formula	space group	system	method	remark	result	observed
non-crystalline Sb22Ge20Se43S15	-	-	r²SCAN+rVV10	a learned potential made the glass	harmonic cV at 100 K 0.214 J g⁻¹ K⁻¹; harmonic cV at 150 K 0.256 J g⁻¹ K⁻¹; harmonic cV at 200 K 0.276 J g⁻¹ K⁻¹; harmonic cV at 250 K 0.288 J g⁻¹ K⁻¹; harmonic cV at 300 K 0.294 J g⁻¹ K⁻¹; harmonic cV at 400 K 0.302 J g⁻¹ K⁻¹	-
CsIrSe2 (cesium iridium selenide)	P6_3/mmc	-	B3LYP	-	calculated direct band gap 2.389 eV	-
Ba2IrN2	I4/mmm	-	DFT-r2SCAN	-	bulk modulus 63 GPa	-
ordered Sr0.2Ca0.8Se	C2/m	absolute temperature 600 K	r²SCAN+rVV10	-	a-axis lattice thermal conductivity 4.1 W/mK; lattice thermal conductivity along the b axis 4.8 W/mK; lattice part of the thermal conductivity along c 4.1 W/mK	-
CaO (100)/Ca3Ti2O7 (100) interface	-	-	r²SCAN+rVV10 with HSE06 band edges	-	valence-band edge of CaO above that of Ca3Ti2O7 0.03 eV; conduction-band edge of CaO above that of Ca3Ti2O7 1.31 eV	-
Li4TbY3S8 (lithium terbium yttrium sulfide)	R-3m	-	DFT-r2SCAN	-	hole effective mass mh* in the (001) plane 2.3 m_0; c-axis hole effective mass 0.45 m_0	-
Ce3Ni2B2N3	I4/mmm	-1% (001) biaxial strain	PET-OMat-S (machine-learned potential)	-	V/N 12.8 Å^3/atom	unstrained Ce3Ni2B2N3 (I4/mmm): volume = 13.01 Å³/atom (diffraction)
Na4CdAs2 (sodium cadmium arsenide)	R-3m	+1.2% (0001) biaxial strain	DFT-r2SCAN	-	V/N 28.8 Å^3/atom	-
Ba2MgTaO6 (barium magnesium tantalum oxide)	Fm-3m	-	r²SCAN+rVV10	-	calculated band-gap energy 0.00 eV	-
defect chalcopyrite zinc aluminum selenide	-	V_{Se}	r²SCAN with HSE06 band edges	-	ZPL energy for electron capture by the +2 charge state 1.74 eV; lattice relaxation energy for electron capture by the +2 charge state 1.01 eV; mean energy of the phonons coupled to electron capture by a center of charge +2 12 meV; HR factor S, lower limit (e⁻ capture, charge state +2) 87.3; configuration-coordinate crossing-point barrier for electron capture by the +2 charge state 0.13 eV; luminescence band maximum for radiative capture of an electron by the defect with charge +2 0.73 eV	-
Mo-Pd-Ag compound MoPd4Ag	Pmmm	-	DFT-r2SCAN	-	C44 95.5 GPa; C55 39.6 GPa; C66 102 GPa	-
Lu2ZnO4 (lutetium zinc oxide)	C2/m	-	DFT-r2SCAN	-	mean on-site interatomic force constant (IFC) for Lu 262 N/m; mean on-site interatomic force constant (IFC) for Zn 204 N/m; mean on-site interatomic force constant (IFC) for O 191 N/m	-
Pd5BiTe	P4/mmm	-	DFT-r2SCAN	-	ε″ (interband, 3 eV) 11; ε″ (interband, 5 eV) 5.8	-
aluminum arsenate (AlAsO4)	P3_121	-	DFT-r2SCAN	-	shear modulus G 27 GPa; modulus of elasticity 64 GPa	-
WSi2 on 6H-SiC(000-1)	-	-	r²SCAN with HSE06 band edges	this method failed its lab check	electron Schottky barrier 0.98 eV; hole Schottky barrier 1.92 eV	-
Hf4Ti2SiGe3	Amm2	-1.2% [100] uniaxial strain	DFT-r2SCAN	-	V/N 17.6 Å^3/atom	-